Calculated properties

compound & symmetry & case & method & remark & result & expt. \\
\hline
rhombohedral Co$_{7}$Mo$_{6}$ & #166 & +2.4% uniaxial deformation along [0001] & SevenNet-0 (machine-learned potential) & - & mean atomic volume 12.8 Å³ per atom & unstrained Co7Mo6 (R-3m): volume 12.90 Å³/atom (diffraction) \\
FeB-type TiB & - & - & r2SCAN & - & resistivity ρ at 300 K 16.0 uOhm cm & resistivity 40 μΩ cm (293 K) \\
Al2SbP & I-42d & - & r2SCAN+rVV10 & - & frequency of the highest phonon mode 452 cm-1; frequency of the highest longitudinal optical (LO) mode at the Γ point 452 cm-1; average phonon frequency ⟨ω⟩ 251 cm-1; Debye temperature Θ$_{D}$ based on the mean phonon frequency ⟨ω⟩ 482 K; largest gap in the vibrational density of states (VDOS) 33 cm-1; vibrational energy at 0 K 46.7 meV atom⁻¹ & - \\
monoclinic Co$_{4}$Pr$_{2}$Ba$_{2}$O$_{11}$ & #10 & - & r2SCAN+U & - & average Bader charge of Ba 1.58 e; average Bader charge of Pr 2.24 e; average Bader charge of Co 1.55 e; average Bader charge of O -1.26 e & - \\
cubic ZnN$_{2}$O$_{6}$ & #205 & - & r2SCAN & without LO-TO splitting & top zone-centre optical mode 1475 cm-1 & - \\
Bi2(SO4)(TeO3)2 & C2/c & O vacancy, site 8f at 0.08 0.01 0.3 & r2SCAN with HSE06 band edges & further charges may be stable; From another starting structure this defect rearranged the whole cell, so a lower form exists, its energies are upper limits, and its levels may be wrong & (2+/0) transition level above the valence band 2.06 eV; (2+/0) transition level below the conduction band 2.88 eV & - \\
monoclinic PtSrBaBr & #11 & - & HSEsol & - & lowest zone-center optical phonon frequency (negative if imaginary) 48.15 cm-1 & - \\
hexagonal FeNbB & #189 & - & r2SCAN & - & magnetisation μ₀M with spins free to rotate 0.00 T; E$_{FM}$ − E$_{min}$ (minimum over collinear and non-collinear orders) 148 meV per magnetic atom & - \\
Sc4Ru3Ga & Im-3m & (310) surface & r2SCAN & - & surface energy σ 1.74 J/m^2 & - \\
orthorhombic Al$_{2}$STe$_{2}$ & #44 & - & r2SCAN & doubtful & effective mass of electrons 0.37 m_e & - \\
monoclinic C$_{10}$H$_{16}$Cl$_{5}$Cu$_{3}$N$_{4}$Se$_{2}$ & #15 & - & r2SCAN+rVV10 & - & mean atomic volume 12.1 Å³ per atom & - \\
NiTa2O6 & P-421m & - & r2SCAN & - & maximum local spin moment 1.673 μ_B; optical transition energy (median) 7.153 eV; relative energy vs. P42/mnm ordering 17.24 meV atom⁻¹ & NiTa2O6 (P42/mnm): ordered moment 1.6 μB (for Ni, 1.5 K, neutron powder diffraction) \\
LaVOSe2 & C2/m & (100) surface, ending in half a plane of Se over O and, on the other side, ending in half a plane of Se over Se and 2 V & r2SCAN & - & surface energy γ̄ (mean of top and bottom surfaces) 0.80 J/m^2; azimuthally averaged mean surface stress (tensile > 0) 1.0 N/m & - \\
tetragonal VMg$_{14}$CaO$_{16}$ & #123 & - & r2SCAN+U & - & minimum Mg–O interatomic distance 2.01 Å; minimum Ca–O interatomic distance 2.14 Å; minimum V–O interatomic distance 2.14 Å & - \\
hexagonal SbTeCl & #186 & - & r2SCAN+rVV10 shifted to the HSE06 gap & - & long-wavelength refractive index 3.17; ε$_{inf}$ 10.1; refractive index at 589 nm 3.89; birefringence in the long-wavelength limit 0.346; birefringence value (Δn) at λ = 589 nm 0.674; direct-transition absorption onset at α = 1 × 10⁴ cm⁻¹ 1.97 eV & - \\
pyrite-type MgSe$_{2}$ & #205 & $\mathrm{Br_{Se}}$ center, optimal growth conditions for forming the defect & r2SCAN with HSE06 band edges & - & defect formation energy of the +1 charge state for E$_{F}$ at the valence band edge 0.77 eV; defect formation energy of the 0 charge state for E$_{F}$ at the valence band edge 1.24 eV; defect formation energy of the -1 charge state for E$_{F}$ at the valence band edge 2.62 eV & - \\
monoclinic VZnRbCl$_{6}$ & #5 & - & HSE06 & - & calculated minimum direct band gap 3.03 eV & - \\
cubic TiCu$_{6}$GeSe$_{8}$ & #216 & - & r2SCAN & - & bare conduction-electron plasma energy E$_{p}$ 1.69 eV; lowest plasmon frequency 1.07 eV; optical transparency window width ΔE above the plasmon 0.00 eV; opaque-surface solar absorptance α$_{sol}$ 65 %; daylight transmittance of a 10 nm film 43 %; average interband ε₂ between 800 and 2500 nm 8.3 & - \\
Lu2SiO5 & P21/c & Ni substituting for Si, 1 in 4 & r2SCAN & - & energy of substitution 8.24 eV & - \\
tetragonal Zn$_{3}$MgBa$_{2}$Si$_{4}$ & #115 & - & r2SCAN & - & Bader volume averaged over Ba sites 25.2 Å3; Bader volume averaged over Mg sites 6.7 Å3; Bader volume averaged over Zn sites 17.1 Å3; Bader volume averaged over Si sites 26.3 Å3 & - \\
tetragonal CuTi$_{5}$Sb$_{2}$ & #140 & (100) surface, Ti termination above Sb & r2SCAN & - & local moment on the titanium atoms nearest the surface 0.62 μ_B & - \\
rhombohedral Li$_{7}$N$_{2}$Cl & #166 & - & HSE06 & - & calculated minimum direct band gap 2.59 eV; calculated band gap in the presence of spin-orbit coupling 2.49 eV & - \\
bixbyite In$_{2}$O$_{3}$ & #206 & $\mathrm{Hf_{In}}$-$\mathrm{V_{O}}$ pair & r2SCAN & - & ΔE relative to the closest pair (lowest found, q = +3, d = 3.83 Å) -0.30 eV; ΔE relative to the closest pair (lowest found, q = +3, d = 4.03 Å) -0.43 eV; ΔE relative to the closest pair (lowest found, q = +3, d = 4.28 Å) -0.48 eV; ΔE relative to the closest pair (lowest found, q = +3, d = 4.3 Å) -0.49 eV; ΔE relative to the closest pair (lowest found, q = +3, d = 4.31 Å) -0.36 eV; ΔE relative to the closest pair (lowest found, q = +3, d = 4.34 Å) -0.35 eV & - \\
tetragonal Al$_{4}$Pd$_{3}$Mn & #123 & (110) surface, slab thickness = 4.2 Å & PBEsol+DMFT & - & calculated energy band gap 0.00 eV & - \\